Sr8Mn3N8 in No. 12 by r2SCAN meta-GGA → mean atomic volume 19.2 Å³/atom
Y3BiSe2 in No. 164 by r2SCAN+rVV10 → mean atomic volume 26.0 Å³/atom
CaYCu4Be3Al3 in No. 5 by r2SCAN meta-GGA → mean atomic volume 14.7 Å³/atom
Zr2NbCd3 in P4/mmm by r2SCAN meta-GGA → mean atomic volume 21.2 Å³/atom
Ca3Pd2Au in P4/mmm by HSE06 hybrid DFT → mean atomic volume 22.9 Å³/atom
C16H16N2O2 in No. 2 by r2SCAN+rVV10 → mean atomic volume 8.8 Å³/atom; vs lab value: volume 9.55 Å³/atom (293 K, diffraction)
MoRu3P2 in No. 26 by r2SCAN meta-GGA → mean atomic volume 13.3 Å³/atom
Sr6Ag2S in No. 14 by r2SCAN meta-GGA → mean atomic volume 39.0 Å³/atom
CoAuO2 in No. 33 by r2SCAN+U → mean atomic volume 15.5 Å³/atom
SnO2 in No. 61 by rigid-ion Morse (force field) → mean atomic volume 12.4 Å³/atom; vs lab value: SnO2 (P42/mnm): volume 11.92 Å³/atom (diffraction)
Tl3AsS3 in No. 160 by r2SCAN+rVV10 → mean atomic volume 26.4 Å³/atom; vs lab value: volume 26.41 Å³/atom (diffraction)
ScPdGa in P63/mmc by SCAN+rVV10 → mean atomic volume 16.8 Å³/atom
La12Co6In in No. 204 by r2SCAN meta-GGA → mean atomic volume 27.9 Å³/atom
Sr3Ir in No. 182 by HSE06 hybrid DFT → mean atomic volume 40.7 Å³/atom
Li2MgF4 in No. 65 by r2SCAN meta-GGA → mean atomic volume 9.9 Å³/atom
Y0.762Mg0.238NiSb in No. 216, chemically disordered alloy by r2SCAN meta-GGA → mean atomic volume 20.6 Å³/atom
Mn2NiPt5 in No. 55 by r2SCAN meta-GGA → mean atomic volume 14.4 Å³/atom
AuS2Cl in C2221 by r2SCAN+D3(BJ) → mean atomic volume 24.3 Å³/atom
Sr3USc2P6 in No. 12 by r2SCAN meta-GGA → mean atomic volume 23.9 Å³/atom
Au2Sn3Pb in No. 115 by r2SCAN meta-GGA → mean atomic volume 26.1 Å³/atom
KRhS2 in No. 164 by HSE06 hybrid DFT → mean atomic volume 20.1 Å³/atom
SnGe4S6 in No. 216 by r2SCAN meta-GGA → mean atomic volume 30.6 Å³/atom
Rb2TlSb2 in No. 12 by r2SCAN+rVV10 → mean atomic volume 38.2 Å³/atom
TlScW2O8 in C2/c by r2SCAN meta-GGA → mean atomic volume 12.6 Å³/atom